Computed values

When Ti5O [C2/m] (spin-orbit: if heavy) is calculated with r2SCAN with the coupling to phonons, the Sommerfeld constant from r2SCAN with any spin-orbit coupling correction included is 12.01 mJ/(mol K²). When holes in the valence band of LaZr3F15 [R3m, rhombohedral] is calculated with r2SCAN + SOC (remark: The holes are so heavy that they may hop rather than move in bands, which the calculation assumes), the thermopower S with 1e+18 carriers/cm³ at 600 K is 813 uV/K, the thermopower S with 1e+19 carriers/cm³ at 600 K is 615 uV/K, the thermopower S with 1e+20 carriers/cm³ at 600 K is 416 uV/K and the thermopower S with 1e+21 carriers/cm³ at 600 K is 218 uV/K. We ran MACE-MPA-0 (machine-learned potential) on Sc4PS4 [I4/m, tetragonal] (remark: without LO-TO splitting) and found that its top zone-centre optical mode is 340 1/cm. When orthorhombic Sb2Se3 [Pnma] is calculated with r2SCAN+rVV10, the bandgap pressure coefficient αP is -198 meV/GPa, the calculated change in band gap per unit volumetric strain is 2.95 eV, the calculated aV (lowest direct gap) is 2.08 eV and the bulk modulus is 14.9 GPa. When it is measured, the pressure slope of the gap is -140 meV/GPa and the bulk modulus is 32.7 GPa (powder, pressure-volume equation of state). We ran r2SCAN+rVV10 on CsTl4Br5 [Immm, orthorhombic] and found that its effective mass of electrons along the crystallographic a axis is 0.40 m_0, its me*[010] is 0.44 m_0 and its effective mass of electrons along the crystallographic c axis is 1.3 m_0. When ordered CdSe0.8Te0.2 [I4/mmm, tetragonal] is calculated with DFT-LDA, the electronic DOS in a window of about ±0.2 eV centered on the Fermi energy is 0.329 states/eV per atom. We ran r2SCAN+U on BaV2O5 [Pmmn, orthorhombic] (remark: without LO-TO splitting) and found that its top zone-centre optical mode is 947 1/cm. We ran r2SCAN + SOC on Ra3In2UO9 [P-3m1, trigonal] and found that its spin-orbit-induced spin splitting in the valence band is 0.00 meV, its k-linear spin-splitting coefficient of the valence band is 0.00 eV Å, its conduction band spin-splitting energy is 0.00 meV and its CB spin-splitting coefficient α is 0.00 eV Å. We ran hybrid DFT (HSE06) on KCu4(AsO4)3 [C2/c] and found that its calculated energy gap is 3.80 eV. We ran r2SCAN+rVV10 with HSE06 band edges on Ir(111) deposited on andalusite-type Al2SiO5(101) and found that its Schottky barrier Φn is 3.40 eV. We ran PET-MAD-S 1.6 (machine-learned potential) on zeta-Ti4N3 (remark: without LO-TO splitting) and found that its top zone-centre optical mode is 570 1/cm. We ran DFT (r2SCAN) on mohite (Cu2SnS3) and found that its frequency-pressure slope of the highest phonon mode is 6.0 cm-1/GPa, its mode gamma of the highest-energy phonon is 1.26, its minimum mode Grüneisen parameter for frequencies at or above 50 cm-1 is -1.2 and its bulk modulus is 75 GPa.